Simulation summary

HSE06 hybrid DFT gives rhombohedral CdSiO₃ (R3̄) a theoretical band gap Eg of 4.18 eV. Experimentally, CdSiO3 (P21/c) has a band gap of 5.1 eV (powder, 10 K, synchrotron UV-VUV luminescence excitation edge).

DFT (PBE) predicts that TmIr2 (Fd-3m) has a bulk modulus of 206 GPa.

r2SCAN meta-GGA predicts that tetragonal Pt₂Si (I4/mmm) has a total solar absorptance of a smooth, flat surface of 33 %, a plasmonic quality factor −ε1/ε2 at 633 nm of 0.36, a power reflection coefficient at 633 nm of 64 %, a daylight transmittance at a film thickness of 10 nm of 27 %, a reflectance difference between polarizations at 633 nm of 21 points and a ⟨ε2^inter⟩ (λ = 800–2500 nm) of 14.8.

r2SCAN+D4 gives orthorhombic HTeO₂F (P2₁2₁2₁) a crystal density of 4.74 g cm⁻³ and a formation energy with respect to competing phases of 25 meV/atom.

r2SCAN+rVV10 predicts that SrGe2 (Pnma) has a crystal density of 4.85 g cm⁻³, a formation energy with respect to competing phases of 25 meV/atom and a cohesive energy Ec of 3.92 eV per atom.

DFT (PBEsol) predicts that zinc-blende AlAs (biaxial ε∥ = -1%, (111) plane) has a cell volume per atom of 22.6 Å^3/atom. When unstrained AlAs (F-43m) is measured, the volume is 22.67 Å³/atom (diffraction).

DFT (PBEsol) gives bcc Au(111) (slab thickness = 17.8 Å) a vacuum work function of 5.09 eV. Experimentally, Au (Fm-3m) has a work function of 5.31 eV ((111) face).

r2SCAN meta-GGA gives orthorhombic KCuZrS₃ (Cmcm) a magnetic moment of 0.00 μB/atom.

DFT (PBE) gives hexagonal SrTeO₃ (P6₃mc) a magnetic moment of 0.00 μB/atom.

PBEsol+DMFT at 600 K, paramagnetic gives rhombohedral CrSbO₃ (R3̄) (double counting: following, kelvin: 600) an Eg (DMFT, paramagnetic) of 2.5 eV, a max. long-lived local moment mz (DMFT, PM phase) of 2.9 Bohr magnetons and a maximum instantaneous local moment along a single axis (DMFT) of 3.06 Bohr magnetons.

r2SCAN meta-GGA gives KMn4Sb3 (P4/mmm) a magnetic moment of 0.00 μB/atom.

optB86b-vdW predicts that rock-salt ZrN (uniaxial strain ε = -2.4% along [001]) (remark: without LO-TO splitting) has a maximum zone-center phonon frequency (no LO-TO splitting) of 559 cm⁻¹.

r2SCAN with independent particles and HSE06's gap, where absorption reaches 1 per μm gives orthorhombic CaSnSiS₄ (Pnma) (gap: HSE06, wavelength: 589, thickness: 500) (remark: by direct transitions alone, 0.19 eV above the indirect gap) a photon energy at which the absorption coefficient reaches 1 μm⁻¹ of 3.41 eV.

r2SCAN meta-GGA gives tetragonal Pt₅InGe (P4/mmm) a formation energy from the elements of -0.45 eV per atom.

r2SCAN+rVV10 predicts that tetragonal CsSeCN (P4mm) has a magnetic moment of 0.00 μB/atom.

r2SCAN meta-GGA gives orthorhombic Pr₂Fe₃Co₆Si₉ (Cmmm) (remark: 4f moments left out; the magnetic order is undecided) a largest local moment of 2.94 Bohr magnetons, a μ0M of 0.38 T, an absolute spin polarisation at the Fermi level of 56 % and an energy change from FM to the most stable non-FM ordering of 1 meV per magnetic atom.

r2SCAN meta-GGA gives interstitial hydrogen (Hᵢ) in AuCu3-type YPt₃ a binding energy of a single interstitial H atom of 0.07 eV, a volume change on inserting one H atom of 4.3 Å³ and a change in total magnetic moment of the cell on adding one H atom of 0.00 Bohr magnetons.

r2SCAN+rVV10 predicts that TlGaSn2Te6 (P1) has a cell volume per atom of 36.1 Å^3/atom.

r2SCAN+D4 gives monoclinic GeH₂Br₂ (P2₁) a theoretical band gap Eg of 4.11 eV.

DFT (PBE) gives cubic ReMn₂ (Fd3̄m) a formation energy from the elements of -0.07 eV per atom.

r2SCAN+U predicts that Ho2CoPa4O14 (C2/m) has a crystal density of 9.69 g cm⁻³ and a formation energy with respect to competing phases of -2 meV/atom.

r2SCAN+rVV10 gives ZrSe2Cl2 (C2/m) a CBM effective mass of 0.53 mₑ.

PBEsol+DMFT at 600 K with a fixed double counting, paramagnetic gives orthorhombic NbMn₂B₄ (Immm) (double counting: fixed, kelvin: 600) an Eg (DMFT, paramagnetic) of 0.0 eV, a max. long-lived local moment mz (DMFT, PM phase) of 1.7 Bohr magnetons and a maximum instantaneous local moment along a single axis (DMFT) of 2.49 Bohr magnetons.

DFT (PBEsol) predicts that wurtzite BeO (biaxial ε∥ = -1.5%, (0001) plane) has a unit cell dimension a of 2.654 Å, a c-axis lattice parameter of 4.401 Å, a crystal density of 3.093 g cm⁻³, an average nearest-neighbor distance ⟨dNN⟩ of 1.628 Å, a minimum first-shell distance around O of 1.628 Å and a largest O–ligand distance in the first coordination shell of 1.652 Å. Experimentally, unstrained BeO (hexagonal, P63mc) has a density of 3008 kg/m³. Experimentally, unstrained BeO (wurtzite, P63mc) has a = 2.698, c = 4.379 Å.